Calculated properties

compound, symmetry, case, observed, functional, remark, surface electron affinity [eV]
monoclinic Cu2Ga2Se3S, C2, "(1 1 0) surface, outermost layer S, subsurface Ga, from the bulk band edges", -, HSE, -, 4.31
Ca3MnN3, Cmcm, "(111) surface, ending in Ca over Ca and N, from the bulk band edges", -, r²SCAN, -, 2.40
tetragonal Ba3Cu3Sc4O12, I4/mcm, "(1 0 0) surface, outermost layer 2 O, subsurface Ba, from the bulk band edges", -, r²SCAN, -, 3.59
InCuGa2O4, P-6m2, "(11-20) surface, 4.5 Å film", -, GGA-PBEsol, -, 4.22
monoclinic Ba2Sn3O8, C2/m, "(1 0 0) surface, outermost layer Ba, subsurface O, from the bulk band edges", -, r²SCAN, -, 0.38
VP4, C2/c, "(001) surface, ending in 2 P over V, from the bulk band edges", -, r²SCAN, -, 4.93
monoclinic Ca5CoO6, C2/m, "(1 0 -1) surface, outermost layer Ca5CoO6, subsurface Ca5CoO6, from the bulk band edges", -, HSE, -, 0.34
hexagonal LaInO3, P6_3cm, "(10-10) surface, outermost layer O, subsurface LaInO, O and LaInO3, from the bulk band edges", -, HSE, -, 2.44
monoclinic CaBiCuSe3, P2_1/m, "(1 0 0) surface, outermost layer Cu, subsurface Se, from the bulk band edges", -, HSE, -, 3.36
rhombohedral Ba3Sc4O9, R-3, "(01-12) surface, outermost layer O, subsurface Ba, from the bulk band edges", -, HSE, -, 0.02
Sr2MgGe2O7, P-421m, "(100) surface, ending in O over Sr, from the bulk band edges", -, r²SCAN, -, 3.29
monoclinic AgPdZr2F11, C2/m, "(1 1 -1) surface, outermost layer PdF2, subsurface F, from the bulk band edges", -, HSE, -, 4.85
cubic Mg3CdTe4, P-43m, "(1 0 0) surface, outermost layer a half-occupied layer of Mg, subsurface 2 Te, from the bulk band edges", -, r²SCAN+rVV10, -, 4.57
orthorhombic BaMo2F8, Immm, "(0 1 0) surface, 12.5 Å thick film", -, r²SCAN, not the ground state, 3.51
half-Heusler TiNiSn, F-43m, "(100) surface, ending in TiSn over Ni, from the bulk band edges", -, HSE, -, 4.14
Li2BaSiTe4, I-42m, "(100) surface, 3.7 Å film", -, HSEsol, -, 3.44
rhombohedral Bi3Mn2Sb3O14, R-3m, "(01-12) surface, outermost layer a half-occupied layer of Bi2Sb2, subsurface O, from the bulk band edges", -, r²SCAN+U, -, 2.27
monoclinic BaSn2O3, C2/c, "(1 1 1) surface, outermost layer Sn, subsurface Ba, from the bulk band edges", -, r²SCAN, -, 2.53
orthorhombic SrCaSn2O6, Pmn2_1, "(0 1 0) surface, outermost layer 2 O, subsurface SrO, from the bulk band edges", -, r²SCAN, -, 3.79
cubic CuBC4N4, P-43m, "(2 1 1) surface, outermost layer N, subsurface C (out of 3 C) and N, from the bulk band edges", -, HSE, -, 3.65
monoclinic CuNbO3, P2_1/c, "(0 1 0) surface, outermost layer 2 O, subsurface O, from the bulk band edges", -, HSE, -, 4.50
monoclinic Bi2CoMnO6, C2/c, "(1 1 1) surface, outermost layer O (out of Bi2O2), subsurface Bi2O (out of Bi2O2) and O, from the bulk band edges", -, r²SCAN+U, -, 3.83
rock-salt CaSe, Fm-3m, "(2 1 0) surface, outermost layer a half-occupied layer of CaSe, subsurface CaSe, from the bulk band edges", CaSe (Fm-3m): surface electron affinity = 2.32 eV (temperature dependence of conductivity and thermionic emission), HSE, -, 2.31
monoclinic Sn3Pt2S10, C2/m, "ultrathin sheet, number of layers: 1", -, r²SCAN+rVV10, -, 4.69